formula & space group & functional & result & measured \\
\hline
Sr$_{2}$MgNi$_{3}$N$_{3}$ & Amm2 & a learned potential, quasi-harmonic to first order, on a structure that the potential relaxed and DFT didn't & mean linear thermal expansion at 300 K by a learned potential 8.3 10⁻⁶/K; mean linear thermal expansion from 300 to 1000 K by a learned potential 9.5 10⁻⁶/K; mean Grüneisen parameter at 300 K by a learned potential 1.00; thermal pressure coefficient at 300 K by a learned potential 2.10 MPa/K; thermal expansion along a at 300 K by a learned potential 1.0 10⁻⁶/K; thermal expansion along b at 300 K by a learned potential 13.0 10⁻⁶/K & - \\
silver diphosphide & P2$_{1}$/c & a learned potential, quasi-harmonic to first order, on a structure that the potential relaxed and DFT didn't & mean linear thermal expansion at 300 K by a learned potential 10.2 10⁻⁶/K; mean linear thermal expansion from 300 to 1000 K by a learned potential 11.1 10⁻⁶/K; mean Grüneisen parameter at 300 K by a learned potential 1.17; thermal pressure coefficient at 300 K by a learned potential 2.27 MPa/K & - \\
shandite-type Pd$_{3}$Tl$_{2}$S$_{2}$ & - & PET-OMAD, quasi-harmonic to first order (on a structure that the potential relaxed and DFT didn't) & mean linear thermal expansion at 300 K by a learned potential 24.1 10⁻⁶/K; thermal expansion along a at 300 K by a learned potential 15.2 10⁻⁶/K; thermal expansion along b at 300 K by a learned potential 15.2 10⁻⁶/K; thermal expansion along c at 300 K by a learned potential 41.9 10⁻⁶/K & - \\
gamma-lithium iron dioxide & I4$_{1}$/amd & a learned potential, quasi-harmonic to first order, on a structure that the potential relaxed and DFT didn't & mean linear thermal expansion at 300 K by a learned potential 14.6 10⁻⁶/K; mean Grüneisen parameter at 300 K by a learned potential 1.57; thermal pressure coefficient at 300 K by a learned potential 5.64 MPa/K; thermal expansion along a at 300 K by a learned potential 6.4 10⁻⁶/K; thermal expansion along b at 300 K by a learned potential 6.4 10⁻⁶/K; thermal expansion along c at 300 K by a learned potential 31.0 10⁻⁶/K & - \\
Ta$_{2}$WB$_{2}$ & P4/mbm & PET-OMAD, quasi-harmonic to first order (on a structure that the potential relaxed and DFT didn't) & mean linear thermal expansion at 300 K by a learned potential 5.7 10⁻⁶/K; mean linear thermal expansion from 300 to 1000 K by a learned potential 6.6 10⁻⁶/K; mean Grüneisen parameter at 300 K by a learned potential 1.69; thermal expansion along a at 300 K by a learned potential 3.2 10⁻⁶/K; thermal expansion along b at 300 K by a learned potential 3.2 10⁻⁶/K; thermal expansion along c at 300 K by a learned potential 10.7 10⁻⁶/K & - \\
BaCu4Sb12 & Im-3 & a learned potential, quasi-harmonic to first order, on a structure that the potential relaxed and DFT didn't & mean linear thermal expansion at 300 K by a learned potential 13.9 10⁻⁶/K; mean linear thermal expansion from 300 to 1000 K by a learned potential 14.2 10⁻⁶/K; mean Grüneisen parameter at 300 K by a learned potential 1.69; thermal pressure coefficient at 300 K by a learned potential 2.74 MPa/K; thermal expansion along a at 300 K by a learned potential 13.9 10⁻⁶/K; thermal expansion along b at 300 K by a learned potential 13.9 10⁻⁶/K & - \\
Hf4Zr4N & P-3m1 & PET-OMAD, quasi-harmonic to first order (on a structure that the potential relaxed and DFT didn't) & mean linear thermal expansion at 300 K by a learned potential 7.2 10⁻⁶/K; mean linear thermal expansion from 300 to 1000 K by a learned potential 7.6 10⁻⁶/K; mean Grüneisen parameter at 300 K by a learned potential 1.16; thermal expansion along a at 300 K by a learned potential 5.7 10⁻⁶/K; thermal expansion along b at 300 K by a learned potential 5.7 10⁻⁶/K; thermal expansion along c at 300 K by a learned potential 10.2 10⁻⁶/K & - \\
Y$_{3}$Ru & Pnma & a learned potential, quasi-harmonic to first order, on a structure that the potential relaxed and DFT didn't & mean linear thermal expansion at 300 K by a learned potential 9.0 10⁻⁶/K; mean Grüneisen parameter at 300 K by a learned potential 1.15; thermal pressure coefficient at 300 K by a learned potential 1.74 MPa/K; thermal expansion along a at 300 K by a learned potential 6.5 10⁻⁶/K; thermal expansion along b at 300 K by a learned potential 19.2 10⁻⁶/K; thermal expansion along c at 300 K by a learned potential 1.1 10⁻⁶/K & - \\
tetragonal PrPd₂Hg₄In₃ & I4/mmm & a learned potential, quasi-harmonic to first order, on a structure that the potential relaxed and DFT didn't & mean linear thermal expansion at 300 K by a learned potential 15.0 10⁻⁶/K; mean linear thermal expansion from 300 to 1000 K by a learned potential 15.3 10⁻⁶/K; mean Grüneisen parameter at 300 K by a learned potential 1.98; thermal pressure coefficient at 300 K by a learned potential 3.59 MPa/K; thermal expansion along a at 300 K by a learned potential 16.9 10⁻⁶/K; thermal expansion along b at 300 K by a learned potential 16.9 10⁻⁶/K & - \\
Pr2MgAg3Au4 & R-3m & a learned potential, quasi-harmonic to first order, on a structure that the potential relaxed and DFT didn't & mean linear thermal expansion at 300 K by a learned potential 15.7 10⁻⁶/K; mean Grüneisen parameter at 300 K by a learned potential 2.25; thermal pressure coefficient at 300 K by a learned potential 4.37 MPa/K; thermal expansion along a at 300 K by a learned potential 12.7 10⁻⁶/K; thermal expansion along b at 300 K by a learned potential 12.7 10⁻⁶/K; thermal expansion along c at 300 K by a learned potential 21.9 10⁻⁶/K & - \\
LuU4N5 & I4/mmm & PET-OMat, quasi-harmonic to first order (on a structure that the potential relaxed and DFT didn't) & mean linear thermal expansion at 300 K by a learned potential 6.4 10⁻⁶/K; mean linear thermal expansion from 300 to 1000 K by a learned potential 7.2 10⁻⁶/K; mean Grüneisen parameter at 300 K by a learned potential 1.44; thermal expansion along a at 300 K by a learned potential 7.0 10⁻⁶/K; thermal expansion along b at 300 K by a learned potential 7.0 10⁻⁶/K; thermal expansion along c at 300 K by a learned potential 5.0 10⁻⁶/K & - \\
BeB$_{2}$C$_{2}$ & Pmmn & a learned potential, quasi-harmonic to first order, on a structure that the potential relaxed and DFT didn't & mean linear thermal expansion at 300 K by a learned potential 3.2 10⁻⁶/K; mean linear thermal expansion from 300 to 1000 K by a learned potential 5.6 10⁻⁶/K; mean Grüneisen parameter at 300 K by a learned potential 0.70; thermal pressure coefficient at 300 K by a learned potential 1.65 MPa/K; thermal expansion along a at 300 K by a learned potential 7.6 10⁻⁶/K; thermal expansion along b at 300 K by a learned potential 1.0 10⁻⁶/K & - \\
TaOsSb & F-43m & PET-OMAD, quasi-harmonic to first order (on a structure that the potential relaxed and DFT didn't) & mean linear thermal expansion at 300 K by a learned potential 5.5 10⁻⁶/K; mean linear thermal expansion from 300 to 1000 K by a learned potential 5.7 10⁻⁶/K; mean Grüneisen parameter at 300 K by a learned potential 1.56; thermal expansion along a at 300 K by a learned potential 5.5 10⁻⁶/K; thermal expansion along b at 300 K by a learned potential 5.5 10⁻⁶/K; thermal expansion along c at 300 K by a learned potential 5.5 10⁻⁶/K & - \\
MgGe2F6 & P21/c & a learned potential, quasi-harmonic to first order, on a structure that the potential relaxed and DFT didn't & mean linear thermal expansion at 300 K by a learned potential 26.3 10⁻⁶/K; mean Grüneisen parameter at 300 K by a learned potential 0.52; thermal pressure coefficient at 300 K by a learned potential 0.99 MPa/K & - \\
DyMg$_{5}$CuAg$_{3}$ & P4mm & a learned potential, quasi-harmonic to first order, on a structure that the potential relaxed and DFT didn't & mean linear thermal expansion at 300 K by a learned potential 21.0 10⁻⁶/K; mean Grüneisen parameter at 300 K by a learned potential 1.73; thermal pressure coefficient at 300 K by a learned potential 3.53 MPa/K; thermal expansion along a at 300 K by a learned potential 26.0 10⁻⁶/K; thermal expansion along b at 300 K by a learned potential 26.0 10⁻⁶/K; thermal expansion along c at 300 K by a learned potential 11.0 10⁻⁶/K & - \\
Sc$_{2}$Zr$_{3}$Sn$_{3}$B & P6$_{3}$/mcm & a learned potential, quasi-harmonic to first order, on a structure that the potential relaxed and DFT didn't & mean linear thermal expansion at 300 K by a learned potential 9.2 10⁻⁶/K; mean linear thermal expansion from 300 to 1000 K by a learned potential 9.7 10⁻⁶/K; mean Grüneisen parameter at 300 K by a learned potential 1.54; thermal pressure coefficient at 300 K by a learned potential 2.90 MPa/K; thermal expansion along a at 300 K by a learned potential 7.5 10⁻⁶/K; thermal expansion along b at 300 K by a learned potential 7.5 10⁻⁶/K & - \\
LaIr$_{6}$CuGa$_{9}$ & I4mm & a learned potential, quasi-harmonic to first order, on a structure that the potential relaxed and DFT didn't & mean linear thermal expansion at 300 K by a learned potential 11.5 10⁻⁶/K; mean Grüneisen parameter at 300 K by a learned potential 2.12; thermal pressure coefficient at 300 K by a learned potential 5.49 MPa/K; thermal expansion along a at 300 K by a learned potential 6.8 10⁻⁶/K; thermal expansion along b at 300 K by a learned potential 6.8 10⁻⁶/K; thermal expansion along c at 300 K by a learned potential 20.9 10⁻⁶/K & - \\
NaTmPb2 & P4/mmm & PET-OMat, quasi-harmonic to first order (on a structure that the potential relaxed and DFT didn't) & mean linear thermal expansion at 300 K by a learned potential 14.1 10⁻⁶/K; thermal expansion along a at 300 K by a learned potential 36.2 10⁻⁶/K; thermal expansion along b at 300 K by a learned potential 36.2 10⁻⁶/K; thermal expansion along c at 300 K by a learned potential -29.9 10⁻⁶/K & - \\
Lu2SnC & P63/mmc & a learned potential, quasi-harmonic to first order, on a structure that the potential relaxed and DFT didn't & mean linear thermal expansion at 300 K by a learned potential 9.0 10⁻⁶/K; mean linear thermal expansion from 300 to 1000 K by a learned potential 9.5 10⁻⁶/K; mean Grüneisen parameter at 300 K by a learned potential 1.37; thermal pressure coefficient at 300 K by a learned potential 2.49 MPa/K; thermal expansion along a at 300 K by a learned potential 9.9 10⁻⁶/K; thermal expansion along b at 300 K by a learned potential 9.9 10⁻⁶/K & - \\
AuGa & Pnma & PET-OMAD, quasi-harmonic to first order (on a structure that the potential relaxed and DFT didn't) & mean linear thermal expansion at 300 K by a learned potential 19.9 10⁻⁶/K; thermal expansion along a at 300 K by a learned potential 21.2 10⁻⁶/K; thermal expansion along b at 300 K by a learned potential 21.7 10⁻⁶/K; thermal expansion along c at 300 K by a learned potential 16.9 10⁻⁶/K & - \\
MgNiN & P42/mmc & a learned potential, quasi-harmonic to first order, on a structure that the potential relaxed and DFT didn't & mean linear thermal expansion at 300 K by a learned potential 8.8 10⁻⁶/K; mean linear thermal expansion from 300 to 1000 K by a learned potential 10.2 10⁻⁶/K; mean Grüneisen parameter at 300 K by a learned potential 1.04; thermal pressure coefficient at 300 K by a learned potential 2.90 MPa/K; thermal expansion along a at 300 K by a learned potential 4.8 10⁻⁶/K; thermal expansion along b at 300 K by a learned potential 4.8 10⁻⁶/K & - \\
NaLiTe & P4/nmm & a learned potential, quasi-harmonic to first order, on a structure that the potential relaxed and DFT didn't & mean linear thermal expansion at 300 K by a learned potential 33.1 10⁻⁶/K; mean Grüneisen parameter at 300 K by a learned potential 1.64; thermal pressure coefficient at 300 K by a learned potential 2.57 MPa/K; thermal expansion along a at 300 K by a learned potential 34.0 10⁻⁶/K; thermal expansion along b at 300 K by a learned potential 34.0 10⁻⁶/K; thermal expansion along c at 300 K by a learned potential 31.4 10⁻⁶/K & - \\
Sr2Mn3O8 & C2/m & PET-OMat, quasi-harmonic to first order (on a structure that the potential relaxed and DFT didn't) & mean linear thermal expansion at 300 K by a learned potential 8.3 10⁻⁶/K; mean linear thermal expansion from 300 to 1000 K by a learned potential 10.0 10⁻⁶/K; mean Grüneisen parameter at 300 K by a learned potential 1.10 & - \\
La4In3 & I-43d & a learned potential, quasi-harmonic to first order, on a structure that the potential relaxed and DFT didn't & mean linear thermal expansion at 300 K by a learned potential 11.1 10⁻⁶/K; mean linear thermal expansion from 300 to 1000 K by a learned potential 11.2 10⁻⁶/K; mean Grüneisen parameter at 300 K by a learned potential 1.28; thermal pressure coefficient at 300 K by a learned potential 1.60 MPa/K; thermal expansion along a at 300 K by a learned potential 11.1 10⁻⁶/K; thermal expansion along b at 300 K by a learned potential 11.1 10⁻⁶/K & - \\
Dy$_{2}$HgSn & Fm$\bar{3}$m & a learned potential, quasi-harmonic to first order, on a structure that the potential relaxed and DFT didn't & mean linear thermal expansion at 300 K by a learned potential 15.0 10⁻⁶/K; mean linear thermal expansion from 300 to 1000 K by a learned potential 15.2 10⁻⁶/K; mean Grüneisen parameter at 300 K by a learned potential 1.96; thermal pressure coefficient at 300 K by a learned potential 3.18 MPa/K; thermal expansion along a at 300 K by a learned potential 15.0 10⁻⁶/K; thermal expansion along b at 300 K by a learned potential 15.0 10⁻⁶/K & - \\
BaIr$_{4}$As$_{12}$ & Im$\bar{3}$ & a learned potential, quasi-harmonic to first order, on a structure that the potential relaxed and DFT didn't & mean linear thermal expansion at 300 K by a learned potential 6.6 10⁻⁶/K; mean linear thermal expansion from 300 to 1000 K by a learned potential 6.9 10⁻⁶/K; mean Grüneisen parameter at 300 K by a learned potential 1.29; thermal pressure coefficient at 300 K by a learned potential 2.69 MPa/K; thermal expansion along a at 300 K by a learned potential 6.6 10⁻⁶/K; thermal expansion along b at 300 K by a learned potential 6.6 10⁻⁶/K & - \\
Y3Si & Pnma & a learned potential, quasi-harmonic to first order, on a structure that the potential relaxed and DFT didn't & mean linear thermal expansion at 300 K by a learned potential 11.0 10⁻⁶/K; mean linear thermal expansion from 300 to 1000 K by a learned potential 11.4 10⁻⁶/K; mean Grüneisen parameter at 300 K by a learned potential 1.27; thermal pressure coefficient at 300 K by a learned potential 1.82 MPa/K; thermal expansion along a at 300 K by a learned potential 8.6 10⁻⁶/K; thermal expansion along b at 300 K by a learned potential 14.1 10⁻⁶/K & - \\
epsilon-iron(III) oxyhydroxide & - & a learned potential, quasi-harmonic to first order, on a structure that the potential relaxed and DFT didn't & mean linear thermal expansion at 300 K by a learned potential 8.9 10⁻⁶/K; mean linear thermal expansion from 300 to 1000 K by a learned potential 11.3 10⁻⁶/K; mean Grüneisen parameter at 300 K by a learned potential 1.32; thermal pressure coefficient at 300 K by a learned potential 4.04 MPa/K; thermal expansion along a at 300 K by a learned potential 6.6 10⁻⁶/K; thermal expansion along b at 300 K by a learned potential 14.0 10⁻⁶/K & linear thermal expansion coefficient 8.67 10⁻⁶/K (300 K, synchrotron X-ray diffraction), linear thermal expansion coefficient 8.7 10⁻⁶/K (give or take 2.3, at 300 K, by x-ray diffraction under pressure) \\
LiPd$_{2}$Si$_{2}$ & I4/mmm & PET-OMAD, quasi-harmonic to first order, on a structure that the potential relaxed and DFT didn't & mean linear thermal expansion at 300 K by a learned potential 14.5 10⁻⁶/K; mean Grüneisen parameter at 300 K by a learned potential 1.72; thermal pressure coefficient at 300 K by a learned potential 4.04 MPa/K; thermal expansion along a at 300 K by a learned potential 57.8 10⁻⁶/K; thermal expansion along b at 300 K by a learned potential 57.8 10⁻⁶/K; thermal expansion along c at 300 K by a learned potential -72.0 10⁻⁶/K & - \\
DyRhBi & P$\bar{6}$2m & a learned potential, quasi-harmonic to first order, on a structure that the potential relaxed and DFT didn't & mean linear thermal expansion at 300 K by a learned potential 12.6 10⁻⁶/K; mean linear thermal expansion from 300 to 1000 K by a learned potential 12.8 10⁻⁶/K; mean Grüneisen parameter at 300 K by a learned potential 2.12; thermal pressure coefficient at 300 K by a learned potential 3.95 MPa/K; thermal expansion along a at 300 K by a learned potential 13.8 10⁻⁶/K; thermal expansion along b at 300 K by a learned potential 13.8 10⁻⁶/K & - \\
A15 Zr$_{3}$Sn & - & a learned potential, quasi-harmonic to first order, on a structure that the potential relaxed and DFT didn't & mean linear thermal expansion at 300 K by a learned potential 9.9 10⁻⁶/K; mean linear thermal expansion from 300 to 1000 K by a learned potential 10.1 10⁻⁶/K; mean Grüneisen parameter at 300 K by a learned potential 1.78; thermal pressure coefficient at 300 K by a learned potential 3.25 MPa/K; thermal expansion along a at 300 K by a learned potential 9.9 10⁻⁶/K; thermal expansion along b at 300 K by a learned potential 9.9 10⁻⁶/K & - \\
Zr2CuSb3 & P-4m2 & a learned potential, quasi-harmonic to first order, on a structure that the potential relaxed and DFT didn't & mean linear thermal expansion at 300 K by a learned potential 10.8 10⁻⁶/K; mean linear thermal expansion from 300 to 1000 K by a learned potential 11.1 10⁻⁶/K; mean Grüneisen parameter at 300 K by a learned potential 1.81; thermal pressure coefficient at 300 K by a learned potential 3.32 MPa/K; thermal expansion along a at 300 K by a learned potential 13.2 10⁻⁶/K; thermal expansion along b at 300 K by a learned potential 13.2 10⁻⁶/K & - \\